Crystal & Space group & System & lab value & Method & V/N [Å³/atom] \\
\hline
silicon diselenide & P2_1/c & -2% uniaxial strain parallel to [010] & unstrained SiSe2 (Ibam): volume 28.25 Å³/atom (diffraction) & MACE-MPA-0 (machine-learned potential) & 29 \\
Lu2SeS2 & R-3m & - & - & rev-vdW-DF2 & 25 \\
HfAuAl & F-43m & (001) biaxial strain, ε = +1% & - & SCAN & 20 \\
In4Ga3AlSb8 & P-4m2 & - & - & r2SCAN meta-GGA & 32 \\
BaLaAgS3 & Cmcm & - & - & r²SCAN+SOC & 26 \\
Sn5CdTe6 & C2/m & - & - & DFT (PBEsol) & 30 \\
half-Heusler UNiSn & - & - & volume 21.69 Å³/atom (diffraction) & r2SCAN meta-GGA & 22 \\
Mg4Sc5Ni & P4/mmm & - & - & r²SCAN+rVV10 & 22 \\